Calculated properties

Compound & Symmetry & Case & Method & Remark & Result & lab value \\
\hline
Pnma Ni2Si(001) on P21/c As2Se3(010) & - & - & r²SCAN+rVV10 & this method failed a lab check: work of separation & work of separation 1.21 J/m² & - \\
Gd$_{2}$MgIrO$_{6}$ & P2$_{1}$/c & - & r2SCAN & - & nearest neighbours (Ir–O) 1.99 Å; nearest neighbours (Mg–O) 2.04 Å; nearest neighbours (Gd–O) 2.29 Å & - \\
C$_{26}$H$_{17}$F$_{2}$NO$_{4}$ & P-1 & at p = 6 GPa & rVV10 & - & lattice constant a 8.498 Å; lattice constant b 8.864 Å; lattice constant c 11.33 Å; density 1.874 g/cm³; mean distance to the nearest neighbour 1.172 Å; shortest distance from O to its first shell of neighbours 1.220 Å & C26H17F2NO4 (P-1): a = 9.309, b = 9.593, c = 12.074 Å (single crystal, 173 K, single-crystal X-ray diffraction, on the paper's own axes) \\
MgSc$_{3}$Ru$_{2}$ & P4/mmm & - & AM05 & - & volume 18 Å³ per atom & - \\